{"formula": "HfMn4In", "sg": "F-43m", "case": "neutral In vacancy, 24-atom cell", "xc": "PBEsol", "electronic DOS in a window of about ±0.4 eV centered on the Fermi energy [states/eV per atom]": 1.344, "spin polarization around the Fermi energy [%]": 2.44, "maximum site-projected spin moment [Bohr magnetons]": 0.899}
{"formula": "Na2CrCl4", "sg": "P21/c", "xc": "r²SCAN+U", "rms displacement of Na along the a axis at 298 K [Å]": 0.153, "r.m.s. amplitude of vibration of sodium parallel to the b axis at 298 K [Å]": 0.206, "root mean square atomic displacement (Na, ∥ c, 298 K) [Å]": 0.156, "rms displacement of Cr along the a axis at 298 K [Å]": 0.135, "r.m.s. amplitude of vibration of chromium parallel to the b axis at 298 K [Å]": 0.118, "root mean square atomic displacement (Cr, ∥ c, 298 K) [Å]": 0.135}
{"formula": "CdF6MgMn", "sg": "P-31c", "xc": "r²SCAN+U", "ab-plane effective electron mass [m_0]": 0.53, "electron effective mass along c [m_0]": 0.58}
{"formula": "rhombohedral FNdO", "case": "n-type carriers", "xc": "r²SCAN + spin-orbit coupling", "Seebeck coefficient at 300 K and a carrier concentration of 1e+18 cm⁻³ [uV/K]": -650, "Seebeck coefficient at 300 K and a carrier concentration of 1e+19 cm⁻³ [uV/K]": -451, "Seebeck coefficient at 300 K and a carrier concentration of 1e+20 cm⁻³ [uV/K]": -253, "Seebeck coefficient at 300 K and a carrier concentration of 1e+21 cm⁻³ [uV/K]": -70}
{"formula": "film of tetragonal InGaP2(001) [zincblende (100)] on orthorhombic AgCuS(010)", "xc": "r²SCAN+rVV10", "interface separation energy [J m-2]": 0.948, "closest atomic contact across the interface [Å]": 2.28, "interface dipole (ID) [eV]": -0.238}
{"formula": "BCoO6W", "sg": "C2", "xc": "r²SCAN+U", "calculated density [g/cm³]": 6.21, "energy above the lowest-energy combination of other phases [meV/atom]": 78}
{"formula": "Mg2InSbN4", "sg": "Pmn21", "xc": "r2SCAN", "magnetization M [Bohr magnetons per atom]": 0.00}
{"formula": "double perovskite CoIrLa2O6", "xc": "r2SCAN", "cohesive energy with SOC [eV/atom]": 6.00}
{"formula": "Ag5Pt4", "sg": "Cm", "xc": "r2SCAN", "single-crystal elastic constant C11 [GPa]": 233, "single-crystal elastic constant C12 [GPa]": 108, "single-crystal elastic constant C13 [GPa]": 122, "single-crystal elastic constant C22 [GPa]": 267, "single-crystal elastic constant C23 [GPa]": 128, "single-crystal elastic constant C33 [GPa]": 217}
{"formula": "HIO3", "sg": "P2_12_12_1", "xc": "r²SCAN+rVV10", "convex hull distance ΔE_hull [meV/atom]": 0.0, "cohesive energy per atom [eV/atom]": 3.00, "calculated density [g/cm³]": 4.89, "formation energy per atom including spin-orbit coupling [eV/atom]": -0.519, "observed": "density 4.63 g/cm³ (single crystal, 293 K, ultrasonic velocity), formation enthalpy -230.1 kJ/mol (single crystal, 298 K)"}
{"formula": "Rb2CaWO2(PO4)2", "sg": "C2", "xc": "HSE06", "calculated bandgap [eV]": 4.78}
{"formula": "amorphous 70.1ZnO-14.9Ga2O3-14.9WO3 (mol%)", "xc": "r²SCAN+rVV10", "remark": "a learned potential made the glass; this method failed its lab check; its conductivities tend to be low", "thermal conductivity (Allen-Feldman, 300 K) [W/m-K]": 0.694, "thermal diffusivity a (T = 300 K) [mm²/s]": 0.271}
{"formula": "Al4Ca2Ir3Zn", "sg": "P-4m2", "xc": "r2SCAN", "calculated bandgap [eV]": 0.00}
{"formula": "VNCl4", "sg": "P-1", "xc": "r²SCAN+U+rVV10", "single-crystal elastic constant C11 [GPa]": 49.9, "single-crystal elastic constant C12 [GPa]": 7.6, "single-crystal elastic constant C13 [GPa]": 10.7, "single-crystal elastic constant C22 [GPa]": 22.4, "single-crystal elastic constant C23 [GPa]": 8.6, "single-crystal elastic constant C33 [GPa]": 19.1}
{"formula": "C19H16N2O2S", "sg": "P-1", "xc": "r²SCAN+rVV10", "hole effective mass at 22° from the a* axis [m_0]": 2.6, "m_h* (11° from b) [m_0]": 6.9, "hole effective mass at 4° from the normal to the ab plane [m_0]": 43}
{"formula": "urea (CH4N2O)", "sg": "P-42_1m", "case": "4 GPa", "xc": "HSE06+D3", "mean atomic volume [Å^3/atom]": 7.7, "observed": "CH4N2O (P-421m) at ambient pressure: volume 9.37 Å³/atom (293 K, diffraction)"}
{"formula": "BiCs2O6Pu", "sg": "Fm-3m", "xc": "r2SCAN", "absolute local spin moment on Pu including SOC [Bohr magnetons]": 1.18}
{"formula": "AlIn2Mg5", "sg": "I4/mmm", "xc": "r2SCAN", "bandwidth of hyperbolic dispersion [eV]": 0.00, "average imaginary part of the interband relative permittivity (800–2500 nm)": 55}
{"formula": "BaIn2Mg5", "sg": "Immm", "xc": "r2SCAN", "formation enthalpy [eV/atom]": -0.25}
{"formula": "AsPRb2Zn2", "sg": "P-6m2", "case": "cell parameters taken from K2Zn2PAs", "xc": "HSE06", "calculated bandgap [eV]": 1.56}
{"formula": "GdFeO4", "sg": "I41/amd", "xc": "HSE06", "calculated smallest direct gap [eV]": 1.99}
{"formula": "N6Zn", "sg": "P2_1/c", "case": "n-type carriers", "xc": "r²SCAN + spin-orbit coupling", "remark": "The electrons are so heavy that they may hop rather than move in bands, which the calculation assumes", "Seebeck coefficient at 900 K and a carrier concentration of 1e+18 cm⁻³ [uV/K]": -783, "Seebeck coefficient at 900 K and a carrier concentration of 1e+19 cm⁻³ [uV/K]": -585, "Seebeck coefficient at 900 K and a carrier concentration of 1e+20 cm⁻³ [uV/K]": -386, "Seebeck coefficient at 900 K and a carrier concentration of 1e+21 cm⁻³ [uV/K]": -185}
{"formula": "As2Si2Y5", "sg": "Cmce", "xc": "r2SCAN", "reflectivity at 450 nm [%]": 37, "reflectivity at 550 nm [%]": 41, "reflectivity at 633 nm [%]": 43, "reflectivity at 650 nm [%]": 43}
{"formula": "MoZr2", "sg": "Fmmm", "xc": "PBEsol+DMFT", "long-time d-shell moment in the paramagnet (maximum over sites) [Bohr magnetons]": 0.203, "maximum equal-time d-shell moment [Bohr magnetons]": 1.753, "m*/m_band": 1.061}
{"formula": "amorphous Zr49Nb40Hf11 oxide", "xc": "r²SCAN with HSE06's shift", "remark": "a learned potential made the glass", "calculated Tauc optical gap [eV]": 4.421, "index of refraction at 633 nm": 2.165}
{"formula": "ordered UGa0.5Al1.5", "sg": "R-3m", "xc": "r2SCAN", "average formation energy E_f for a vacancy set [eV]": 1.65}
{"formula": "TlFeP3O9", "sg": "P1", "xc": "HSE06", "maximum absolute local magnetic moment on Fe (atomic-sphere integration) [Bohr magnetons]": 3.51}
{"formula": "BaPd2Sr2", "sg": "Cmc2_1", "xc": "r²SCAN+rVV10", "free-carrier plasma energy without interband screening [eV]": 1.98, "minimum unscreened plasma energy over polarizations [eV]": 1.35, "lowest plasmon frequency [eV]": 6.94, "LSPR quality factor −ε′/ε″ (λ = 633 nm)": 0.22, "solar absorptivity of the opaque material [%]": 48, "VLT (10 nm film) [%]": 42}
{"formula": "FeO12P3Sr2", "sg": "C2/c", "xc": "r²SCAN+U", "calculated dE_g^dir/d ln V [eV]": -4.25, "log-log slope of magnetic moment versus volume": -0.01, "modulus of hydrostatic compression [GPa]": 61.7}
{"formula": "CaFe(NO)(CN)5·4H2O", "sg": "P-1", "xc": "r²SCAN+rVV10", "convex hull distance ΔE_hull [meV/atom]": 318, "cohesive energy per atom [eV/atom]": 4.67, "calculated density [g/cm³]": 1.82}
{"formula": "Mg2Pd3In3", "sg": "P63/mcm", "xc": "r2SCAN", "average Bader charge of Mg [e]": 1.57, "average Bader charge of Pd [e]": -1.38, "average Bader charge of In [e]": 0.34}
{"formula": "alpha-OPb", "sg": "P4/nmm", "case": "holes", "xc": "r²SCAN + spin-orbit coupling", "peak thermoelectric power factor per relaxation time at 300 K [×10¹⁰ W/(m K² s)]": 9.9, "peak thermoelectric power factor per relaxation time at 600 K [×10¹⁰ W/(m K² s)]": 23, "peak thermoelectric power factor per relaxation time at 900 K [×10¹⁰ W/(m K² s)]": 37}